Simulation summary

cubic ruthenium cobalt gallium germanide (RuCoGaGe) (F-43m, No. 216) | HSE06 | density of states within about 0.2 eV of the Fermi level 0.143 states/eV per atom
trigonal barium plutonium oxide (BaPu2O6) (P-31m, No. 162) | HSE06 | calculated least direct gap 2.38 eV
Fddd InOF(100) on I-42d MgSiAs2(110) | r2SCAN+rVV10 with HSE06 band edges | valence offset (film less substrate) -3.10 eV | conduction offset (film less substrate) -1.72 eV
CrB-type PrNi | RPBE | lattice constant a 3.936 Å | lattice constant b 10.919 Å | lattice constant c 4.369 Å; vs measured: a = 3.831, b = 10.543, c = 4.369 Å (diffraction, on the paper's own axes)
cubic HfV2O7 (Pa-3, No. 205), interstitial oxygen (O_i) | r2SCAN with HSE06 band edges | unpaired electrons (charge +2) 0.00 | unpaired electrons (charge +1) 1 | unpaired electrons (charge 0) 0.00 | unpaired electrons (charge -2) 0.00
rhombohedral calcium scandium titanium oxide (CaSc2TiO6) (R3, No. 146), aluminum incorporated on the titanium sublattice (Al_Ti) | r2SCAN with HSE06 band edges (remark: further charges may be stable) | emission width at 300 K (electron capture at charge 0) 0.75 eV
orthorhombic hafnium cobalt boride (HfCo5B2) (Immm, No. 71) | r2SCAN | width of hyperbolic range 0.00 eV | mean interband ε2 from 800 to 2500 nm 51
WSeS/MoTeS bilayer | r2SCAN+rVV10 with HSE06 band edges (remark: this method failed a lab check: barrier for holes) | hole barrier from the lower sheet into the upper -0.312 eV
monoclinic barium strontium uranium oxide (Ba2SrUO6) (P21/c, No. 14), (11-1) slab | r2SCAN | surface energy 0.86 J/m2
C8H20N2O9 (C2/c) | HSE06 | calculated band gap 5.19 eV
orthorhombic Ba-Rh-Pd-Sn compound Ba2RhPdSn4 (Amm2, No. 38) | PBEsol+DMFT | largest lasting moment of a d shell in the paramagnet 0.052 μB | largest instantaneous moment of a d shell 1.095 μB | mass enhancement of the quasiparticles 1.023
L12 TaRh3, -2.4% strain applied along the [001] axis | PBEsol | lowest optical phonon at the zone centre (negative if imaginary) 129.2 cm⁻¹
tetragonal ordered Nb2Te0.25Se0.75 (I4mm, No. 107) | rVV10 | energy of formation -0.42 eV/atom
hexagonal Pt-In compound Pt3In2 (P63/mmc, No. 194), -2% strain applied along the [1-100] axis | PET-OMat-S (machine-learned potential) | energy relative to the unstrained cell 4.384 meV/atom | uniaxial stress, positive in tension -3.629 GPa
trigonal yttrium indium oxide (Y9In3O2) (P-3m1, No. 164) | MACE-MPA-0 (machine-learned potential) | shear modulus (Hill average) 36.96 GPa | Young's modulus (Hill average) 92.78 GPa | elastic constant C11 115.2 GPa | elastic constant C12 37.96 GPa | elastic constant C13 34.66 GPa | elastic constant C33 123.0 GPa
orthorhombic ordered CuSb0.5As0.5 (Amm2, No. 38) | r2SCAN | interband ε2 (3 eV) 6.1 | interband ε2 (5 eV) 11
orthorhombic cesium molybdenum fluoride (CsMoF6) (Immm, No. 71) | r2SCAN+U | magnetisation 0.049 T
orthorhombic Ag2CdGeS4 (Pna21, No. 33) | r2SCAN (remark: signs depend on the cell's orientation) | Pockels coefficient (r33) 4.11 pm/V | Pockels coefficient (r13) -2.29 pm/V | Pockels coefficient (r23) -1.91 pm/V | Pockels coefficient (r51) -1.91 pm/V | Pockels coefficient (r42) -1.61 pm/V
tetragonal strontium zinc tin nitride (Sr5ZnSn2N2) (P4/mmm, No. 123), (001) slab | r2SCAN (remark: on the Sr2N side of (001), N next to Sr, H to N and Sr) | barrier to splitting adsorbed NH3 in r2SCAN 0.08 eV | transition-state energy for splitting NH3 in r2SCAN -0.54 eV
monoclinic platinum gallium germanide (Pt4Ga3Ge) (Pm, No. 6) | r2SCAN | elastic constant (C44) 49.9 GPa | elastic constant (C55) 71.1 GPa | elastic constant (C66) 78.0 GPa | elastic constant (C15) 1.4 GPa | elastic constant (C25) 0.0 GPa | elastic constant (C35) -1.5 GPa
triclinic ordered PrB2O4I0.5Cl0.5 (P1, No. 1) | HSE06 (remark: 4f levels left out) | calculated band gap 5.07 eV
cubic Tm-Au-Sn compound TmAuSn (F-43m, No. 216), electrons | r2SCAN+SOC (remark: The undoped crystal's own electrons and holes change the coefficient by 10 μV/K or more up to 10²⁰ per cm³ at 300 K, up to 10²⁰ at 600 K and up to 10²⁰ at 900 K, and the second set's often at heavier doping and lower temperature too. Those values hang on the overlap, and on giving electrons and holes the same relaxation time. r2SCAN can close a real gap. In the DFT code and without spin-orbit coupling, HSE06 gives these bands a gap of 0.19 eV) | highest power factor over relaxation time (300 K) 12 ×10¹⁰ W/(m K² s) | highest power factor over relaxation time (600 K) 32 ×10¹⁰ W/(m K² s) | highest power factor over relaxation time (900 K) 56 ×10¹⁰ W/(m K² s)
MnCdSe2 (P-3m1), 1 + 1 superlattice | MACE-MPA-0 (machine-learned potential) | volume 22.3 Å³/atom
Gd2Mo0.5Ti1.5O7 (I41/a, No. 88), random alloy | r2SCAN+U | volume 12.2 Å³/atom